{"compound": "Zr₄RhPdP₂", "space_group": "Pm", "method": "HSE06", "electronic density of states near the Fermi level (within about 0.2 eV) [states/eV per atom]": 0.464}
{"compound": "bismuth selenobromide", "space_group": "Pnma", "method": "r2SCAN+rVV10", "calculated Eg (direct) [eV]": 1.97, "calculated Eg^SOC [eV]": 1.18, "lab value": "optical gap = 1.54 eV (light polarised E perpendicular to c); BiSeBr (Pnma): smallest direct gap = 1.54 eV (film, room-temperature photoluminescence peak)"}
{"compound": "Y₅PdIn₄", "space_group": "P4/mmm", "method": "r2SCAN", "number of electrons in occupied 4d states per Y atom": 2.1, "yttrium 4d band centre (filled states only, Fermi level at zero) [eV]": -2.06, "number of electrons in occupied 4d states per Pd atom": 9.3, "palladium 4d band centre (filled states only, Fermi level at zero) [eV]": -3.42, "number of electrons in occupied 5s states per In atom": 1.2, "indium 5s band centre (filled states only, Fermi level at zero) [eV]": -5.85}
{"compound": "In₂O(TeO₃)₂", "space_group": "C2/c", "method": "r2SCAN", "hole effective mass along [010] [m0]": 1.9, "hole effective mass at 7° from the a axis [m0]": 2.0, "valence-band hole effective mass at an angle of 7° to the reciprocal axis c* [m0]": 3.3}
{"compound": "amorphous 37.7Al₂O₃–19.7Nb₂O₅–36.1HfO₂–6.6Ta₂O₅ (mol%)", "method": "r2SCAN", "remark": "a learned potential made the glass", "static dielectric constant": 15.222}
{"compound": "MgRh₆SiAs₃", "space_group": "P-6m2", "method": "r2SCAN", "reflectance at 450 nm [%]": 47, "reflectance at 550 nm [%]": 48, "reflectance at 633 nm [%]": 50, "reflectance at 650 nm [%]": 51}
{"compound": "BaPt₂Zn₄", "space_group": "P4₂/mnm", "method": "r2SCAN", "Zn NQCC (absolute value) [MHz]": 20.0, "Zn NQR frequency ν_NQR (highest line) [MHz]": 5.88}
{"compound": "CoPt₃", "space_group": "P4/mmm", "method": "r2SCAN", "electric field gradient Vzz at Co [×10²¹ V/m²]": -6.40, "EFG asymmetry (Co)": 0.00, "Co NQCC (absolute value) [MHz]": 65.0, "Co NQR frequency ν_NQR (highest line) [MHz]": 13.9}
{"compound": "Mg2CoIr5B2", "space_group": "P4/mbm", "method": "r2SCAN", "average phonon frequency of the Mg atoms [cm^-1]": 260, "average phonon frequency of the Co atoms [cm^-1]": 223, "average phonon frequency of the Ir atoms [cm^-1]": 132, "average phonon frequency of the B atoms [cm^-1]": 521}
{"compound": "γ-tantalum oxynitride", "system": "tantalum monovacancy (V(Ta)), Wyckoff site 4i, x = 0.19, y = 0, z = 0.8", "method": "r2SCAN with HSE06 band edges", "ZPL position for hole capture by a center of charge 0 [eV]": 2.54, "lattice reorganization energy λ (h⁺ capture, initial q = 0) [eV]": 0.73, "average phonon energy for hole capture in charge state 0 [meV]": 126, "classical energy barrier for hole capture by multiphonon emission at charge 0 [eV]": 1.12, "emission maximum assuming radiative hole capture by a center of charge 0 [eV]": 1.81, "PL FWHM (300 K, hole capture, initial charge 0) [eV]": 0.72}
{"compound": "hafnon (hafnium orthosilicate)", "system": "vacancy–hydrogen complex (V(O)–Hᵢ)", "method": "HSE06", "remark": "the atom fills the vacancy", "defect magnetic moment μ in the q = +1 state [μ_B]": 0}
{"compound": "WMoSe₄", "space_group": "P-6m2", "system": "W 4f XPS peak, reference: tungsten, in space group 229", "method": "r2SCAN", "binding energy below the valence band edge [eV]": 31.80, "ΔBE [eV]": 0.40, "initial-state core-level shift [eV]": 0.30, "core-hole screening contribution to the binding energy shift [eV]": 0.10}
{"compound": "diamond cubic Si", "space_group": "Fd-3m", "system": "Zn on Si's site next to interstitial Si", "method": "r2SCAN", "remark": "Zn_Si–Si_i(0) has rearranged away from the named sites", "binding energy (Zn(Si)′′ + Siᵢ•• ⇌ (Zn(Si)-Siᵢ)×, positive means attraction) [eV]": 3.45}
{"compound": "scandium monosilicide in contact with Cd₂SeTe (001)", "method": "r2SCAN", "interface energy [J/m²]": -0.34}
{"compound": "Cu2Ti2O5", "space_group": "C2", "method": "r2SCAN", "volumetric mass density [g/cm^3]": 4.54, "energy relative to competing phases [meV per atom]": 62, "E_coh [eV/atom]": 5.81}
{"compound": "Ra₂NiF₆", "space_group": "I4/mmm", "method": "r2SCAN+U", "electron effective mass m* [m0]": 7.10}